Calculated properties

With r²SCAN+U+rVV10, we obtain for RbNaCo2Cl6 (space group C2/c) an electrons per atom (filled shells, Rb 4p) of 6.0, a band centre from the valence band top (filled shells, Rb 4p) of -8.88 eV, an electrons per atom (filled shells, Co 3d) of 7.2, a band centre from the valence band top (filled shells, Co 3d) of -2.90 eV, an electrons per atom (filled shells, Cl 3p) of 5.6 and a band centre from the valence band top (filled shells, Cl 3p) of -1.76 eV.
With r²SCAN+rVV10, we obtain for Ba2IrSi (space group R3m) an elastic constant (C11) of 62.4 GPa, an elastic constant (C12) of 33.4 GPa, an elastic constant (C13) of 4.9 GPa, an elastic constant (C33) of 36.7 GPa, an elastic constant (C44) of 0.7 GPa and an elastic constant (C14) of 0.7 GPa.
Calculations on mobile electrons in Ba8Bi4H2O (space group I4/mmm) with r²SCAN with spin–orbit coupling (remark: The undoped crystal's own electrons and holes change the coefficient by 10 μV/K or more up to 10¹⁸ per cm³ at 600 K and up to 10¹⁹ at 900 K, and the second set's often at heavier doping and lower temperature too. Those values, of which some even have their sign reversed, hang on the gap, and on giving electrons and holes the same relaxation time. r2SCAN usually makes a gap too narrow) yield a Seebeck coefficient at 300 K (doping 1e+18 per cm³) of -338 μV/K, a Seebeck coefficient at 300 K (doping 1e+19 per cm³) of -166 μV/K, a Seebeck coefficient at 300 K (doping 1e+20 per cm³) of -86 μV/K and a Seebeck coefficient at 300 K (doping 1e+21 per cm³) of -42 μV/K.
Calculations on anhydrous sodium sulfate (space group Cmcm) with HSE06@PBE yield a computed band gap of 7.0 eV.
Calculations on MgGaAlTe3Se (space group P1) with DFT (r2SCAN) yield a mean static permittivity of 9.2, a mean polar phonon of 31 meV and a mean phonon of 20 meV.
With DFT (r2SCAN), we obtain for C5A3 (pentacalcium trialuminate) a shear modulus of 49.6 GPa, a Young's modulus of 130 GPa, a Poisson ratio of 0.31, a density of 3.06 g/cm³, a hydrostatic bulk modulus of 112 GPa and a universal anisotropy index of 0.75. When it is measured, the density is 3067 kg/m³ (X-ray density).
Calculations on ZrNb3O6 (space group R-3) with r²SCAN with spin–orbit coupling (remark: The undoped crystal's own electrons and holes change the coefficient by 10 μV/K or more up to 10¹⁸ per cm³ at 900 K, and the second set's often at heavier doping and lower temperature too. Those values hang on the gap, and on giving electrons and holes the same relaxation time. r2SCAN usually makes a gap too narrow. HSE06 gives these bands a gap of 1.93 eV) yield a undoped Seebeck coefficient (600 K) of 299 μV/K and a undoped Seebeck coefficient (900 K) of 191 μV/K.
Calculations on hcp platinum with EAM (force field) yield a shear modulus (Hill average) of 31.48 GPa, a Young's modulus (Hill average) of 90.96 GPa, an energy relative to the fcc structure of 3.00 meV/atom and a Poisson's ratio (Hill average) of 0.445. As measured, Pt (Fm-3m) has a shear modulus of 61 GPa (polycrystal, 291 K, pure, cast), a Young's modulus of 168 GPa (isotropic) and a Poisson's ratio of 0.39 (298 K).
With r²SCAN+rVV10, we obtain for amorphous In11Se50Te39 (remark: a learned potential made the glass) a density of 5.300 g/cm³, a Young's modulus of 19.352 GPa, a mean coordination of 2.542, a mean bond length of 2.655 Å and a formation energy of -0.081 eV/atom.
Calculations on VAlGe (space group Fdd2) with DFT (r2SCAN) yield a net moment of 0.0 μB/atom.
Calculations on the Mg_Ga defect in α′-gallium sesquisulfide (space group Cc) (site 4a at 0 0.07 0, in the growth that favours it most) with r²SCAN with HSE06 band edges (remark: further charges may be stable) yield a formation energy with Fermi level in mid gap of 0.40 eV.
With DFT (r2SCAN), we obtain for KBaScF6 (space group P-31c) a field gradient Vzz (K) of 2.08 ×10²¹ V/m², a field gradient's asymmetry (K) of 0.00, a quadrupole coupling size (K) of 3.03 MHz, a highest NQR line (K) of 1.52 MHz, a field gradient Vzz (Ba) of 5.47 ×10²¹ V/m² and a field gradient's asymmetry (Ba) of 0.00.
With hybrid DFT (HSE06), we obtain for Ca2PbZrO6 (space group R3) a computed band gap of 4.0 eV.
With r²SCAN+rVV10 with HSE06 band edges, we obtain for the Si_N defect in C12H16CaK2N12O16 (space group C2/m) (site 8j at 0.1 0.27 0.59) (remark: further charges may be stable) a unpaired electrons (charge +3) of 0.00, a unpaired electrons (charge +1) of 0.00, a unpaired electrons (charge 0) of 1 and a unpaired electrons (charge -1) of 0.00.
With DFT (r2SCAN), we obtain for Cs2MgH4 (space group I4/mmm) a static permittivity of 9.
With r²SCAN+rVV10 and r²SCAN, we obtain for Ba6N2Te3 (space group R-3c) a hole Frohlich coupling of 2.42, a hole polaron binding of 72 meV, a hole polaron mass of 1.9 m_e and a mean longitudinal polar phonon of 29 meV.
Calculations on SrPd2P2 (space group I4/mmm) with SevenNet-0 (machine-learned potential) yield an energy of formation of -0.9 eV/atom.
With r²SCAN+rVV10, we obtain for Ca2La4Bi3N2 (space group I4/mmm) an interband ε2 (0.5 eV) of 5.7, an interband ε2 (0.75 eV) of 0.79, an interband ε2 (1 eV) of 1.2, an interband ε2 (1.25 eV) of 5.3, an interband ε2 (1.5 eV) of 5.1 and an interband ε2 (2 eV) of 6.5.
With hybrid DFT (HSE06), we obtain for Nb_Ti-Mg_Ti in anatase titania (remark: the host may rearrange around Mg_Ti–Nb_Ti(+2); shallow levels aren't counted) a highest stable charge of 2 e.
Calculations on Lu3(SeO3)4F (space group P63) with DFT (r2SCAN) yield an energy of formation of -2.2 eV/atom.
With r²SCAN+rVV10, we obtain for Tl2TiCl4F2 (space group C2/m) a computed least direct gap with spin-orbit coupling of 2.35 eV.
With r²SCAN+rVV10, we obtain for CuGa4AlTe8 (space group P-42m) a computed least direct gap of 0.51 eV and a computed band gap with spin-orbit coupling of 0.33 eV.
With DFT (r2SCAN), we obtain for Na3Cr3VSe8 (space group R-3m) a site moments (Cr) of 2.94 μB and a site moments (V) of 1.53 μB.
Calculations on a (11-23)-oriented K6O surface (space group P-3m1) with DFT (r2SCAN) yield a work function of 2.1 eV.
With r²SCAN with HSE06 band edges, we obtain for the N_O defect in YSc3O6 (space group P21/m) (site 2e at 0.92 0.25 0.59, in the growth that favours it most) a formation energy with Fermi level in mid gap of 1.80 eV.
With r²SCAN+rVV10 shifted to the HSE06 gap, we obtain for C30H28S2 (space group P-1) a refractive index at long wavelengths of 1.89, an electronic permittivity of 3.56, a refractive index at 589 nm of 1.97, a birefringence at long wavelengths of 0.555, a birefringence at 589 nm of 0.682 and a Abbe number of 12.
Calculations on V3S4 (space group C2/m) (at 600 K) with DFT (r2SCAN) yield a frequency below which heat is carried (50%) of 85 cm-1 and a frequency below which heat is carried (90%) of 178 cm-1.
Calculations on SrYMg4Co2 (space group Amm2) (on the lattice of SrYMg4Pt2) with mBEEF yield a net moment of 0.4 μB/atom.
With r²SCAN+U+rVV10, we obtain for BaMnSn2Br8 (space group P-1) an electron mass (at 10° from [1−1−1]) of 0.66 m_e, an electron mass (at 22° from [111]) of 1.4 m_e and an electron mass (at 12° from [01−1]) of 6.3 m_e.
Calculations on Ba vacancy in Ba2LaTaO6 (space group C2/m) (in the growth that favours it most) with r²SCAN with HSE06 band edges (remark: further charges may be stable) yield a formation energy with Fermi level at valence band top (charge +2) of 1.92 eV, a formation energy with Fermi level at valence band top (charge 0) of 3.41 eV, a formation energy with Fermi level at valence band top (charge -1) of 4.11 eV and a formation energy with Fermi level at valence band top (charge -2) of 5.24 eV.
With r²SCAN+rVV10, we obtain for CaNi2Zn3 (space group P6/mmm) a net moment of 0.0 μB/atom.
Calculations on Pb4ZnS2Se3 (space group R-3m) with hybrid DFT (HSE06) yield a computed smallest direct gap of 0.709 eV and a hole mass (harmonic mean over directions) of 0.150 m_e.